Simulation summary

monoclinic KInTi$_{2}$O$_{6}$ (C2/c) | HSE06 hybrid DFT | calculated band gap 5.44 eV
geikielite (MgTiO$_{3}$) (R$\bar{3}$) | PET-OMAD, Reuss's bound at 300 K, on a structure that the potential relaxed and DFT didn't | bulk elastic modulus 156 GPa; vs experimental value: bulk modulus 161 GPa (single crystal, high-pressure single-crystal X-ray diffraction)
triclinic BiZn$_{2}$VO$_{6}$ (P$\bar{1}$), substitutional lithium impurity at the zinc site (Li$_{\mathrm{Zn}}$), Wyckoff site 2i, x = 0.28, y = 0.39, z = 0.67 | HSE06 hybrid DFT | (+1/0) charge transition level above the VBM 0.76 eV | (+1/0) charge transition level below the CBM 3.29 eV | (0/-1) charge transition level above the VBM 0.84 eV | (0/-1) charge transition level below the CBM 3.21 eV
orthorhombic CrCoSi(001) surface (Pnma), terminated by Cr over Si | r2SCAN meta-GGA | E$_{surf}$ 2.64 J m⁻²
hexagonal Ti$_{2}$NiP$_{2}$ (P6$_{3}$/mmc) | r2SCAN meta-GGA (remark: metallic, and in good metals electrons carry most of the heat) | K/μ 2.02 | longitudinal wave speed c$_{L}$ 7.30 km/s | transverse sound velocity 3.99 km/s | mean acoustic wave velocity 4.45 km/s | Debye temperature θ$_{D}$ 551 K | κ$_{L}$,min 1.5 W m-1 K-1
orthorhombic Ca$_{2}$IrO$_{4}$ (Pbca) | r2SCAN meta-GGA | hole effective mass along the b axis 1.1 m₀ | hole effective mass along a 1.5 m₀ | hole eff. mass (c direction) 14 m₀
trigonal InSiSe$_{3}$ (P$\bar{3}$1m) | DD-r²SCANH with spin-orbit coupling | offset of the lowest direct gap above the band gap computed with DD-r²SCANH 0.38 eV
AgP3O8 (C2/m) | HSE06 hybrid DFT | calculated band gap 4.91 eV
tetragonal Sr$_{2}$YFe$_{3}$O$_{8}$ (P4/mmm) | r²SCAN+U | frequency-pressure slope of the highest phonon mode 7.2 cm-1/GPa | mode Grüneisen parameter of the highest-frequency phonon 1.45 | minimum mode Grüneisen parameter γ$_{min}$ (ω ≥ 50 cm-1) 0.52 | bulk modulus of elasticity 145 GPa
orthorhombic MgCd$_{3}$O$_{4}$ (Cmmm), n-type carriers | HSE06 + spin-orbit coupling | S (300 K, doping 1e+18 cm⁻³) -294 uV/K | S (300 K, doping 1e+19 cm⁻³) -121 uV/K | S (300 K, doping 1e+20 cm⁻³) -31 uV/K
tetragonal MgPtNbO$_{6}$ (P4$_{2}$nm) | r2SCAN meta-GGA | N_5d(E$_{F}$) of Pt in states/(eV·Pt atom) 0.77 | N_4d(E$_{F}$) of Nb in states/(eV·Nb atom) 0.073 | N_2p(E$_{F}$) of O in states/(eV·O atom) 0.26
LaIrSbO6 (P312) | HSE06 hybrid DFT | calculated smallest valence-to-conduction band separation at the same k-point 1.66 eV
rhombohedral YScN$_{2}$ (R$\bar{3}$m) | HSE06 + spin-orbit coupling | intrinsic S at 600 K -312 uV/K | intrinsic S at 900 K -212 uV/K
monoclinic Li$_{2}$ScZrSb$_{8}$O$_{15}$N (C2) | r²SCAN+rVV10 | density 5.22 g/cm3 | E$_{hull}$ (compound itself excluded from the hull) 35 meV/atom | E$_{coh}$ per atom 4.86 eV atom⁻¹
tetragonal germanium dioxide (110)/tetragonal copper gallium diselenide (101) interface | r²SCAN+rVV10 | interfacial work of separation 0.79 J m⁻² | d$_{min}$ (film–substrate) 1.96 angstrom | interface dipole barrier 0.60 eV
chalcopyrite CuGaTe$_{2}$ (I$\bar{4}$2d), substitutional silicon impurity at the gallium site (Si$_{\mathrm{Ga}}$) | DD-RSH-CAM (remark: further charges may be stable) | (+1/-1) charge transition level above the VBM 1.25 eV | (+1/-1) charge transition level below the CBM 0.48 eV
w-BN | HSE06 hybrid DFT | wavenumber of the lowest-lying optical phonon at the Brillouin zone centre (negative if imaginary) 487.9 cm^-1
tetragonal Ag$_{2}$ScInS$_{4}$ (I$\bar{4}$) | r2SCAN meta-GGA (remark: signs depend on the cell's orientation) | r$_{63}$ -5.95 pm/V | r$_{41}$ -5.84 pm/V | r$_{13}$ 0.52 pm/V | r$_{51}$ 0.48 pm/V
tetragonal Cu$_{2}$BeSiS$_{4}$ (I$\bar{4}$2m), substitutional nitrogen impurity at the sulfur site (N$_{\mathrm{S}}$), growth conditions giving the lowest defect formation energy | r²SCAN with HSE06 band edges | formation energy with the Fermi level at midgap 1.61 eV
tetragonal Cu$_{2}$MgGeSe$_{4}$(101) surface (I$\bar{4}$2m), terminated by Se over Ge, from the bulk band edges | r2SCAN meta-GGA | surface electron affinity 4.93 eV
CaAg2Sn (Pmmn), (001) surface, 10.6 Å film | v2-sregTM | density of electronic states g(E) within roughly 0.2 eV on either side of the Fermi level 0.258 states/eV per atom
NdRh2Ge2 (I4/mmm, No. 139) | r2SCAN meta-GGA | shear modulus 72.5 GPa | Young's modulus (Y) 184 GPa | negative ratio of transverse to axial strain 0.27 | density 9.11 g/cm3 | inverse volume compressibility 135 GPa | universal elastic anisotropy index 0.28
monoclinic Rb$_{2}$KUO$_{4}$ (C2/m) | r²SCAN+U | electron effective mass for density of states calculations 20 m₀ | N$_{C}$ (300 K) 2.3e+21 cm⁻³ | spacing of the two lowest conduction bands in the spin channel of the CBM 0.11 eV | DOS effective mass m*$_{DOS}$ (holes) 33 m₀ | effective density of states in the valence band at room temperature 4.7e+21 cm⁻³ | ΔE to next VB (same spin) 1.14 eV
monoclinic SrCoSc$_{2}$S$_{6}$ (C2/m) | r2SCAN meta-GGA | density 3.06 g/cm3 | E$_{hull}$ (compound itself excluded from the hull) 181 meV/atom | E$_{coh}$ per atom 4.81 eV atom⁻¹ | D(E$_{F}$) 0.18 per eV per atom